Simulation summary

We ran r2SCAN meta-GGA on tetragonal Li2CoS2 (P-4m2) and found that its net moment is 0.00 μB per atom.

We ran DFT (PBEsol) on antifluorite Rb2Se (Fm-3m) (+1.5% biaxial strain in the (001) plane) and found that its volume is 42.5 Å³ per atom. As measured, unstrained Rb2Se (Fm-3m) has a volume of 42.97 Å³/atom (diffraction).

We ran EAM (force field) on trigonal CoPtNi (P3m1) (remark: without LO-TO splitting) and found that its top optical phonon is 278 cm⁻¹.

When LiPdH (P4/mmm) (element: H) is calculated with r2SCAN, harmonic, the lowest optical phonon at Γ (negative if imaginary) by r2SCAN is 220 cm⁻¹, the highest phonon at Γ without the LO shift by r2SCAN is 994 cm⁻¹, the lowest phonon among the waves that double the cell (negative if imaginary) by r2SCAN is 58 cm⁻¹, the most imaginary phonon (negative, or 0 if there is none) by r2SCAN is 0 cm⁻¹, the top of the phonon spectrum by r2SCAN is 994 cm⁻¹ and the mean phonon frequency by r2SCAN is 379 cm⁻¹.

We ran r2SCAN, Reuss's bound at 300 K on cubic Na24BeTe7F12 (P-43m) and found that its Reuss bulk modulus at 300 K by r2SCAN is 30.5 GPa.

When orthorhombic YbBr2 (Pnma) is calculated with r2SCAN meta-GGA, the electronic permittivity by r2SCAN is 4.47.

We ran r2SCAN meta-GGA on rhombohedral WMoSi (R3m) and found that its volume is 14.9 Å³ per atom.

We ran r2SCAN meta-GGA on tetragonal TiMoC (I-4m2) and found that its lowest optical phonon at the zone centre (negative if imaginary) is 155.4 cm⁻¹.

We ran r2SCANh on rhombohedral BaMgSe2 (R-3m) and found that its net moment is 0.00 μB per atom.

When B2 ScCu (Pm-3m) is calculated with r2SCAN meta-GGA, the volume is 16.9 Å³ per atom. In the lab, it shows a volume of 17.26 Å³/atom (diffraction).

We ran PBE+D3(BJ) on a sheet of BiSbSeTe2 (C2/m) (2 layers) and found that its cleavage energy is 0.44 J/m².

We ran GLLB-SC on BaSrTi2O6 (Fm-3m) (+1.5% biaxial strain in the (001) plane, other dimensions held) and found that its calculated band gap is 3.69 eV. Experimentally, Ba0.5Sr0.5TiO3 (alloy, Pm-3m) has an optical gap of 3.96 eV (film).

When monoclinic ordered Hf0.5Ti0.5O2 (P2/c) (temperature: 300) is calculated with Boltzmann equation in r2SCAN, the mean lattice thermal conductivity in r2SCAN at 300 K is 4.75 W/(m K), the lattice thermal conductivity in its worst direction at 300 K by the Boltzmann equation in r2SCAN is 2.94 W/(m K), the ratio of the best direction's lattice thermal conductivity to the worst's at 300 K by the Boltzmann equation in r2SCAN is 2.04, the mean width of the phonons, as a share of their frequency, in r2SCAN at 300 K is 2.6 % and the share of the lattice thermal conductivity that is tunnelling between modes at 300 K by the Boltzmann equation in r2SCAN is 11 %.

We ran HSE06 hybrid DFT on monoclinic Nb3SbS6 (Cm) and found that its calculated least direct gap is 0.73 eV.

When monoclinic Rb2Sn2O3 (C2/c) is calculated with r2SCAN+rVV10, the density is 4.80 g/cm³, the energy above competing phases is -54 meV/atom and the cohesive energy is 4.07 eV/atom.

When Al (Fm-3m) (+1% biaxial strain in the (110) plane) is calculated with DFT (PBEsol) (remark: doubtful: the k-mesh, or the interpolation on it, may be too coarse), the density is 2.734 g/cm³, the mean distance to the nearest neighbour is 2.820 Å, the shortest distance from Al to its first shell of neighbours is 2.820 Å, the longest distance from Al to its first shell of neighbours is 2.866 Å and the strain normal to the (110) plane is -0.626 %. In experiments on unstrained Al (fcc, Fm-3m), the density is 2.7 g/cm³.